r2SCAN+rVV10 predicts that a (0001)-oriented hexagonal SnS₂ surface in P6₃/mmc, No. 194 (S-terminated, with Sn beneath, from the bulk band edges) has an E_vac − E_CBM of 5.36 eV. Experimentally, SnS2 (P-3m1) has a surface electron affinity of 4.16 eV (single crystal, 300 K, slight surface contamination, possible band bending, XPS and IPES). r2SCAN predicts that tetragonal SnRh₄La₂P₃ in P4̄m2, No. 115 has a calculated SOC-corrected band gap of 0.00 eV. r2SCAN+rVV10 gives tetragonal GaFe₂AgTe₄ in I4̄2m, No. 121 an electron effective mass of 1.50 m₀. r2SCAN+rVV10 gives triclinic C₁₂H₈F₂OS in P1̄, No. 2 a splitting of the top two valence bands of 0.38 eV. r2SCAN predicts that Sr2CuGaO3S in P4/nmm (at 300 K) has a median speed of the phonons responsible for heat conduction along the easiest heat-flow direction of 2.0 km/s and a median lifetime of the phonons responsible for heat conduction along the easiest heat-flow direction of 2.3 ps. PBEsol predicts that InTlF6 in P-3 (remark: doubtful) has a hole effective mass (harmonic mean over directions) of 2.934 m₀. r2SCAN+rVV10 predicts that monoclinic TiTeSe₄ in P2/m, No. 10 has a slope of Eg versus pressure of -85.4 meV/GPa, a calculated band-gap deformation potential dE_g/d ln V of 2.26 eV, a calculated volume deformation potential of the minimum direct band gap of 2.83 eV and a bulk modulus B of 26.5 GPa. r2SCAN with HSE06 band edges predicts that Ni on Mg's site in olivine-type Mg2SiS4 in Pnma (site 4a at 0 0 0) has an unpaired electron count at charge +2 of 0.00, an unpaired electron count at charge +1 of 1, an unpaired electron count at charge 0 of 2, an unpaired electron count at charge -1 of 1 and an unpaired electron count at charge -2 of 0.00. r2SCAN+U+rVV10 predicts that monoclinic MnBr₄ in P2/c, No. 13 has a Mn magnetic moment of 3.63 μB. r2SCAN+rVV10 predicts that tetragonal GeF₄ in I4/mmm, No. 139 has a mh (∥ ab) of 2.4 m₀ and a c-axis hole effective mass of 4.8 m₀. r2SCAN+D4 gives monoclinic W₂₆S₅₃ in Pm, No. 6 an E_f of -0.89 eV per atom. r2SCAN gives tetragonal MoRh₂O₆ in P4₂/mnm, No. 136 a cell volume per atom of 10.7 Å³ per atom. When it is measured, the volume is 10.68 Å³/atom (diffraction). r2SCAN predicts that Ba2Ag2WTe5 in P-1 has a cell volume per atom of 33.6 Å³ per atom. r2SCAN with HSE06 band edges predicts that N vacancy in In3GaN4 in Cm (site 2a at 0.43 0 0.1) (remark: further charges may be stable) has a (0/+) thermodynamic transition level above the valence band edge of 1.00 eV and a (0/+) thermodynamic transition level below the conduction band edge of 0.01 eV. r2SCAN gives tetragonal Cu₃Sc₂Y in P4/mmm, No. 123 a bulk modulus of 88 GPa. r2SCAN gives orthorhombic Ga₃LaGe in Cmcm, No. 63 a number of electrons in occupied 5d states per La atom of 2.1, an occupied La 5d band center relative to the Fermi level of -2.73 eV, a number of electrons in occupied 4f states per La atom of 0.2, an occupied La 4f band center relative to the Fermi level of -1.39 eV, a number of electrons in occupied 4s states per Ga atom of 1.1 and an occupied Ga 4s band center relative to the Fermi level of -6.60 eV.